Benchmark for antiperovskite Mn4N (Pm-3m)

Lattice constant a
- calculated, DFT (r2SCAN): 3.985 Å
- lab: 3.865 Å (powder, X-ray diffraction)
- lab: 3.857 Å (298 K)

Density
- calculated, DFT (PBE): 7.32 g/cm³
- calculated, DFT (r2SCAN): 6.19 g/cm³
- lab: 6.789 g/cm³ (X-ray density)

Net moment
- calculated, MS1: 2.782 μB/atom
- calculated, HSE03: 3.084 μB/atom
- calculated, DFT (r2SCAN): 1.162 μB/atom
- calculated, DFT (PBEsol): 0.308 μB/atom
- calculated, MS-B86bl: 2.678 μB/atom
- calculated, hybrid DFT (HSE06): 3.046 μB/atom
- calculated, optB86b-vdW: 2.307 μB/atom
- calculated, r²SCAN+rVV10: 2.782 μB/atom
- calculated, DFT (PBE): 0.338 μB/atom
- calculated, LDA+SOC: 2.046 μB/atom
- calculated, DFT-LDA: 1.865 μB/atom
- calculated, HISS: 3.125 μB/atom
- calculated, r²SCAN+SOC: 2.819 μB/atom
- calculated, BEEF-vdW: 2.16 μB/atom
- lab: 0.194 μB (saturation moment per atom)
- lab: 0.24 μB (saturation moment per atom, net moment per unit cell of Mn4N)
- lab: 0.2 μB (saturation moment per atom, 0 K)

Heat capacity at 300 K
- calculated, DFT (r2SCAN): 109.5 J/(K mol Mn4N)
- lab: 30.26 cal/(mol K) (heat capacity, 293 K)
- lab: 31.254 cal/(mol K) (heat capacity, 298 K)

Volume
- calculated, BEEF-vdW: 11.67 Å³/atom
- calculated, mBEEF: 12.5 Å³/atom
- calculated, HSE03: 13.61 Å³/atom
- calculated, HISS: 13.83 Å³/atom
- calculated, MS-B86bl: 12.41 Å³/atom
- calculated, DFT (PBEsol): 10.01 Å³/atom
- calculated, PET-OMat-S (machine-learned potential): 10.52 Å³/atom
- calculated, hybrid DFT (HSE06): 13.52 Å³/atom
- calculated, MACE-MPA-0 (machine-learned potential): 10.43 Å³/atom
- calculated, r²SCAN+rVV10: 12.48 Å³/atom
- calculated, DFT (r2SCAN): 12.54 Å³/atom
- calculated, DFT-LDA: 9.667 Å³/atom
- calculated, DFT (PBE): 10.6 Å³/atom
- calculated, SevenNet-l3i5 (machine-learned potential): 10.49 Å³/atom
- lab: 11.57 Å³/atom (diffraction)

Formation energy
- calculated, SevenNet-l3i5 (machine-learned potential): -0.177 eV/atom
- calculated, DFT (PBE): -0.155 eV/atom
- calculated, DFT (r2SCAN): -0.31 eV/atom
- calculated, hybrid DFT (HSE06): 0.015 eV/atom
- calculated, PET-OMat-S (machine-learned potential): -0.234 eV/atom
- calculated, DFT (PBEsol): -0.271 eV/atom
- calculated, r²SCAN+rVV10: -0.246 eV/atom
- lab: -126.8 kJ/mol, or -0.26279 eV/atom (formation enthalpy, 298 K)
- lab: -30.75 kcal/mol, or -0.2667 eV/atom (formation enthalpy, 298 K)
- lab: -30.3 kcal/mol, or -0.263 eV/atom (formation enthalpy, ε, 298.15 K, combustion calorimetry)
- lab: -131 kJ/mol, or -0.271 eV/atom (formation enthalpy, ε, solution calorimetry)